compound	symmetry	case	functional	remark	result	experimental value
MgMnSn4	I4/mcm	-	r²SCAN	-	Mn 3d PDOS at E_F (states/eV/Mn atom) 0.70; Sn 5s PDOS at E_F (states/eV/Sn atom) 0.056; Sn 5p PDOS at E_F (states/eV/Sn atom) 0.39	-
rhombohedral Ba3Pt8Cu	R3m	-	r²SCAN	-	ΔE_f -0.6 eV/atom	-
Nb2Co2In	P4/mbm	-	r²SCAN	-	volumetric mass density 8.99 g/cm³	-
černýite (Cu2CdSnS4)	-	-	HSE	-	calculated energy gap 1.1 eV	optical gap 1.37 eV
tetragonal Cu2HgSnTe4	I-42m	Cu-on-Hg antisite defect, in the growth that favours it most	r2SCAN+rVV10 with HSE06 band edges	-	formation energy for E_F in the middle of the band gap 0.20 eV	-
triclinic Na6RhF12	P-1	-	r²SCAN	-	shortest Rh–F bond length 1.84 angstrom; F–F nearest-neighbor distance 2.04 angstrom; shortest Na–F bond length 2.17 angstrom	-
monoclinic Sr2AgMoO6	P2_1/c	-	r²SCAN	elastically unstable	elastic modulus c11 173 GPa; elastic modulus c12 94.4 GPa; elastic modulus c13 85.4 GPa; elastic modulus c22 151 GPa; elastic modulus c23 84.0 GPa; elastic modulus c33 237 GPa	-
orthorhombic CdZnGa3As3S2	Cmc2_1	-	r²SCAN	-	mean atomic volume 23 Å³/atom	-
orthorhombic Eu3TaAs3O	Pnma	-	r2SCAN+rVV10	-	mean atomic volume 25 Å³/atom	volume 26.89 Å³/atom (diffraction)
Ta28.57O71.43 glass (at.%)	-	Re replacing Ta, mean over sites	HSE	this method missed its lab check; a learned potential made the glass; only 1 of 6 sites gave a value	vertical defect level above E_v, charge state -1 to -2 5.07 eV; vertical transition level (-1 → -2), depth below the conduction band minimum -0.22 eV	-
tetragonal AgAuSn4	P4/mmm	-	r²SCAN	-	bulk resistivity × MFP, c direction 9.324 10⁻¹⁶ Ω m²	-
HfZrO4	Pc	Y on Hf's site next to Y on Hf's site, an ordered alloy	HSE	-	total spin moment for q = 0 0 μB; total spin moment for q = -2 0 μB	-
rhombohedral BaZr(BO3)2	R-3	B vacancy	r2SCAN with HSE06 band edges	-	E_ZPL (electron capture, initial charge -1) 3.30 eV	-
Fe4Pt5Au	P4/mmm	-	r²SCAN	-	unscreened intraband plasma energy 6.52 eV; minimum Drude plasma frequency over polarization directions 5.42 eV; quasi-static Q_LSPR (−ε_1/ε_2) at 633 nm 0.07; fraction of incident sunlight absorbed by an opaque specimen 35 %; light transmittance τ_v of a 10 nm layer 17 %; bandwidth of hyperbolic dispersion 0.00 eV	-
triclinic PtAuF6	P-1	-	r2SCAN shifted to the HSE06 gap	-	principal refractive index at 589 nm (axis close to the bc-plane normal) 1.89; RI at 589 nm (vibration direction 13° from b) 2.21; refractive index n for 589 nm light polarised at 14° to the c axis 2.24	-
CoIrGa2	Fm-3m	-	r²SCAN	-	lightness (L*) 79; colour parameter a* 2; b* 7; C* (CIELAB color) 8	-
monoclinic Pb3SI3Br	P2_1/m	-	r2SCAN+rVV10	-	average Bader charge of Pb 1.07 e; average Bader charge of S -0.96 e; average Bader charge of I -0.53 e; average Bader charge of Br -0.65 e	-
tetragonal La2Cu4AuGa3	P-4m2	-	r²SCAN	-	optical dielectric constant (real part, 633 nm) -9.3; optical dielectric constant (imaginary part, 633 nm) 15	-
orthorhombic Ce2Pt9Al16	Immm	-	r²SCAN	-	per-atom electron population of the occupied Ce(5d) states 2.2; barycentre of the filled part of the Ce 5d band referenced to the Fermi energy -2.66 eV; per-atom electron population of the occupied Ce(4f) states 1.1; barycentre of the filled part of the Ce 4f band referenced to the Fermi energy -0.40 eV; per-atom electron population of the occupied Pt(5d) states 9.0; barycentre of the filled part of the Pt 5d band referenced to the Fermi energy -4.44 eV	-
21H-SiC	P3m1	+3% biaxial strain in the (0001) plane	r²SCAN	without LO-TO splitting	highest Γ-point phonon frequency 946 cm-1	unstrained SiC (3-layer polytype, F-43m): highest zone-centre phonon 795 cm⁻¹ (Raman)
monoclinic Tl2HgSiF6	C2/m	-	r2SCAN shifted to the HSE06 gap	-	RI (long-wavelength limit) 1.89; electronic part of the relative permittivity (ε_el) 3.56; n(589 nm) 1.96; birefringence in the long-wavelength limit 0.147; refractive-index anisotropy at 589 nm 0.198; Abbe number (ν_d) 16	-
Sr2In2O5	C2/m	interstitial In	r2SCAN with HSE06 band edges	-	number of unpaired electrons in the +3 charge state 0.00; number of unpaired electrons in the +2 charge state 1; number of unpaired electrons in the +1 charge state 0.00	-
monoclinic C10H14S2	C2/c	-	r2SCAN+rVV10	-	density-of-states mass of conduction electrons 1.2 m₀; effective density of states in the conduction band at 300 K 3.1e+19 per cm³; gap to the next-higher conduction band 0.36 eV; hole effective mass 2.4 m₀; hole DOS mass m_dh 3.7 m₀; VB effective density of states at 300 K 1.8e+20 per cm³	-
orthorhombic La2PtZn	Amm2	-	HSE	-	mean atomic volume 27 Å³/atom	-
tetragonal V2Ni9Ga	P4/mmm	-	r²SCAN	-	volume-normalised absorption cross-section of a small spherical particle in water over 400–700 nm 9.5 μm²/μm³; volume-normalised absorption cross-section of a small spherical particle in water over 700–1350 nm 2.1 μm²/μm³	-
2H-MoSeS	P6_3mc	-	r2SCAN+rVV10	-	V_zz at the Mo nucleus -7.24 ×10²¹ V/m²; EFG asymmetry parameter η at the Mo site 0.00; Mo quadrupolar coupling constant C_Q (absolute value) 3.85 MHz; highest NQR transition frequency for Mo 1.15 MHz; V_zz at the Se nucleus -10.9 ×10²¹ V/m²; EFG asymmetry parameter η at the Se site 0.00	-
TaNb2Cr2Mo	Cmmm	+1.2% biaxial strain in the (010) plane	r²SCAN	-	lowest optical phonon frequency at Γ (imaginary shown as negative) 63.43 cm-1	-
orthorhombic Mg3CdO4	Pmmm	+1.5% uniaxial strain along [100]	r2SCAN+D3(BJ)	-	lowest optical phonon frequency at Γ (imaginary shown as negative) 117.2 cm-1; ε_∞ (isotropic average) 3.564; static refractive index n(0) averaged over directions 1.888	-
rhombohedral TiBe3	R-3m	-	r2SCAN+rVV10	-	volumetric mass density 3.05 g/cm³; energy above the convex hull of competing phases -2 meV per atom; cohesive energy of the solid 4.38 eV/atom; N(E_F) 0.32 per eV per atom	density 3.008 g/cm³ (X-ray density)
Ca2Sc2Sb2P	I4/mmm	-	r2SCAN+rVV10	-	Ca 3d PDOS at E_F (states/eV/Ca atom) 0.40; Sc 3d PDOS at E_F (states/eV/Sc atom) 1.36; Sb 5s PDOS at E_F (states/eV/Sb atom) 0.008; Sb 5p PDOS at E_F (states/eV/Sb atom) 0.063; P 3p PDOS at E_F (states/eV/P atom) 0.081	-
Co37Fe30B28C5 glass	-	-	r²SCAN	a learned potential made the glass	harmonic vibrational heat capacity per unit mass at 100 K 0.223 J/(g K); harmonic vibrational heat capacity per unit mass at 150 K 0.330 J/(g K); harmonic vibrational heat capacity per unit mass at 200 K 0.401 J/(g K); harmonic vibrational heat capacity per unit mass at 250 K 0.450 J/(g K); harmonic vibrational heat capacity per unit mass at 300 K 0.484 J/(g K); harmonic vibrational heat capacity per unit mass at 400 K 0.524 J/(g K)	-
PuFeZn2H8	P-3m1	-	r²SCAN	-	ΔE_hull 73 meV per atom; cohesive energy of the solid 2.59 eV/atom; volumetric mass density 7.42 g/cm³; SOC-corrected formation energy -0.118 eV/atom	-